SnBi₁₂O₂₀ [I23] by GW (G0W0 from r²SCAN) => calculated band gap 3.74 eV [expt.: band gap 2.86 eV (powder, 295 K, diffuse reflectance)]
W₃ZrFr₂O₁₂ [C2], Pm at the Zr position (Pm_Zr), under the most favorable growth conditions for the defect by r²SCAN with HSE06 band edges => formation energy at the VBM for charge state +2 -0.32 eV, formation energy at the VBM for charge state +1 0.94 eV, formation energy at the VBM for charge state -1 3.54 eV
VGaO₄ [Cmcm] by r²SCAN => electron effective mass 3.26 m_0
C2HN3PbS [Pbca] by r²SCAN+rVV10 => average Bader volume of Pb 24.9 Å³, average Bader volume of C 8.3 Å³, average Bader volume of N 14.1 Å³, average Bader volume of H 5.8 Å³, average Bader volume of S 27.1 Å³
Cd₄SbP₃ [Pc] by r²SCAN => heat of formation -0.11 eV/atom
Zn₃YN₃ [P6₃/mmc], electrons by HSE06 + spin-orbit coupling => highest power factor normalised by the relaxation time at room temperature 1.7 ×10¹⁰ W/(m K² s), highest power factor normalised by the relaxation time at 600 K 5.0 ×10¹⁰ W/(m K² s), highest power factor normalised by the relaxation time at 900 K 9.1 ×10¹⁰ W/(m K² s)
Na2TlRuCl8 [P2/m] by r²SCAN+rVV10 => convex hull distance ΔE_hull 40 meV per atom, cohesive energy 3.11 eV/atom, theoretical density 3.64 g/cm^3, ΔHf (incl. SOC) -1.281 eV/atom
Hg2CdSe2S [Imm2], carriers: holes, per-atom: 0.05 by r²SCAN => r2SCAN Tc for p-type doping of 0.05 holes per atom 0.0 K, r2SCAN-based critical temperature for superconductivity in anisotropic theory under p-type doping of 0.05 holes per atom 0.0 K, r2SCAN λep at a hole doping of 0.05 h⁺/atom 0.154, ω_log (r2SCAN, 0.05 holes/atom) 5.7 meV
ScCeO₂Se [P4mm] by r²SCAN => calculated band gap 0.74 eV
SnPtMg [F4̄3m] by PBEsol+SOC => lowest ω_opt(Γ) (< 0 if imaginary) 146.4 cm⁻¹
AlN3 [C2] by r²SCAN => largest local moment 0.28 μ_B, net magnetization 0.00 T
FeN₂Se₂ [C2/m] by r²SCAN+rVV10 => net magnetization 0.21 T, Fermi-level spin polarization -37 %
Al₆ZnLa [P4/mmm] by r²SCAN => bulk modulus K 73 GPa
(1 0 1) β-cristobalite-type GeO₂ surface [I4̄2d] by r²SCAN => surface energy per unit area 0.68 J/m^2
BiSrBaSbO₆ [R3] by r²SCAN => NLO coefficient d_powder 2.24 pm/V, d_max for E(2ω) ∥ E(ω) 2.98 pm/V, Miller coefficient 0.042 pm/V
SnIn₂Rh₃Y₃ [Amm2] by r²SCAN => absorptive part of the interband relative permittivity at 0.5 eV 71, absorptive part of the interband relative permittivity at 0.75 eV 53, absorptive part of the interband relative permittivity at 1 eV 35, absorptive part of the interband relative permittivity at 1.25 eV 24, absorptive part of the interband relative permittivity at 1.5 eV 18, absorptive part of the interband relative permittivity at 2 eV 13
Zn₂NiIr₂OsTa₂ [P4̄m2] by MS0 => volume per atom 14.2 Å3/atom
zinc-blende GaSb, geometry optimized at the r²SCAN+rVV10 level by HSE06 with spin-orbit coupling => calculated band gap 0.63 eV [expt.: band gap 0.72 eV (zinc blende, 300 K, optical absorption)]
Mn₂Ca₃Si₄O₁₄ [C2/c] by r²SCAN+U => effective hole mass parallel to b 8.4 m_0, hole effective mass along the c axis 42 m_0
FeUO4 [Pca21] by r²SCAN+U => energy offset ΔE to the next same-spin valence band 0.00 eV
GaCa₃As₃ [Pnma] by HSE => calculated minimum vertical gap between the valence and conduction bands 1.02 eV, calculated SOC-corrected band gap 0.94 eV
C11H16O3 [C2221] by r²SCAN+rVV10 shifted to the HSE06 gap => static refractive index n(0) 1.62, electronic contribution to the dielectric constant 2.63, refractive index at 589 nm 1.64, optical birefringence (λ → ∞) 0.072, Δn at 589 nm 0.075, Vd 73
Ga₆Fe₆Sc [Immm] by r²SCAN => coefficient of thermal expansion (CTE) in the a direction at room temperature 13.6 ppm/K, αb (300 K) 13.4 ppm/K, c-axis CTE at room temperature 13.3 ppm/K
GaIn₂Sc₂N₅ [R3̄m] by TASK (remark: doubtful) => hole eff. mass (directional harmonic avg.) 0.672 m_0
PdCu₂NaCl₆ [R3̄] by r²SCAN => heat of formation -0.92 eV/atom
AuCaSb [R3m] by r²SCAN+rVV10 => average Bader volume of Ca 14.3 Å³, average Bader volume of Au 29.3 Å³, average Bader volume of Sb 33.2 Å³
ZnP₂ [Pna2₁], holes by r²SCAN + spin-orbit coupling => thermoelectric power at room temperature and a carrier density of 1e+18 cm⁻³ 554 μV K⁻¹, thermoelectric power at room temperature and a carrier density of 1e+19 cm⁻³ 358 μV K⁻¹, thermoelectric power at room temperature and a carrier density of 1e+20 cm⁻³ 188 μV K⁻¹, thermoelectric power at room temperature and a carrier density of 1e+21 cm⁻³ 88 μV K⁻¹
Cr₂Ag₂SiS₆ [C2/m] by r²SCAN => heat of formation -0.71 eV/atom
USc₂MnO₈ [Cmmm] by HSE => calculated minimum vertical gap between the valence and conduction bands 2.97 eV, calculated SOC-corrected band gap 2.68 eV
Sr2Ag4ZnAl3 [P-4m2] by r²SCAN => absorptive part of the interband relative permittivity at 3 eV 4.4, absorptive part of the interband relative permittivity at 5 eV 3.9
V3(P2S6)2 [C2] by r²SCAN+rVV10 => number of 3d electrons per vanadium atom in filled states 3.7, band center ε_3d − EF of occupied V states -1.63 eV, number of 3p electrons per phosphorus atom in filled states 2.9, number of 3p electrons per sulfur atom in filled states 4.5, band center ε_3p − EF of occupied S states -3.52 eV
Ba4Nb25O40 [P2/m] by r²SCAN => magnetic moment 0.00 μ_B/atom